Computed values

Lu2AgCuTe4 in P3m1
functional: r2SCAN+rVV10
remark: without LO-TO splitting
top optical phonon: 181 cm⁻¹

NaRh₂P₂ in I4/mmm
functional: DFT-r2SCAN
share of sunlight that a flat surface absorbs: 53 %
plasmonic quality −ε1/ε2 at 633 nm: 0.00
reflectance at 633 nm: 38 %

ZnTe doped with copper (10^20.6 cm⁻³) and chlorine (10^16 cm⁻³) at a growth temperature of 1000 °C and an anion share of 1
functional: r2SCAN
log10 of the holes per cm³: 20.59
acceptor level: 0.0873 eV
log10 of the solubility per cm³: 20.68
supersaturation: -0.0470 eV

ordered Ta₀.₅Nb₀.₅N in P-6m2, 2 + 2 superlattice
functional: DFT-PBEsol
volume: 10.6 Å³ per atom

zinc-blende boron phosphide in F-43m
functional: PET-OMAD-S (machine-learned potential)
bulk modulus: 160 GPa
observed: bulk modulus 173 GPa (zinc blende, elastic measurements)

SrPbTi₂O₆ in P4/mmm
functional: DFT-HSE06
calculated band gap: 3.23 eV
observed: Pb0.5Sr0.5TiO3 (alloy): optical gap 3.55 eV (film)

TiWGe₂ in P4mm
functional: DFT-PBEsol
density of states within about 0.2 eV of the Fermi level: 0.510 states/eV per atom
mean Fermi velocity: 4.872 10⁵ m/s
shear modulus (Hill average): 93.86 GPa
Young's modulus (Hill average): 238.4 GPa
elastic constant C11: 262.2 GPa
elastic constant C12: 111.3 GPa

ordered Ba₁.₅Ca₀.₅Sb in Immm
functional: r2SCAN+rVV10
volume: 40.3 Å³ per atom

GdCu₄Ag in F-43m
functional: DFT-r2SCAN
density: 9.58 g/cm³
energy above competing phases: -32 meV/atom
cohesive energy: 3.94 eV/atom
states at Fermi level: 0.46 per eV per atom

Mg2Ni3Si in R-3m, (10-11) surface, another cut, no spin
functional: DFT-r2SCAN
work function: 3.43 eV

K2Ga2GeAs4 in Ibam
functional: DFT-r2SCAN
density: 4.06 g/cm³
energy above competing phases: 32 meV/atom
cohesive energy: 2.99 eV/atom

Mg3CdTe4 in P-43m
functional: DFT-PBEsol
bulk modulus: 38 GPa

SnICl in Pnma
functional: DFT-r2SCAN
mean electron mass: 0.51 electron masses

TiMoN2 in Imm2
functional: PET-MAD-S 1.6 (machine-learned potential)
lowest optical phonon at the zone centre (negative if imaginary): 238.8 cm⁻¹

vanadium antimonate in I4₁md
functional: DFT-r2SCAN
density: 5.96 g/cm³
cohesive energy: 5.17 eV/atom
observed: VSbO4 (P42/mnm): density 5980 kg/m³

PtSe2, sheet, two layers, parallel, Se over a deeper Se
functional: r2SCAN+rVV10
binding energy of the two layers: 0.318 J/m²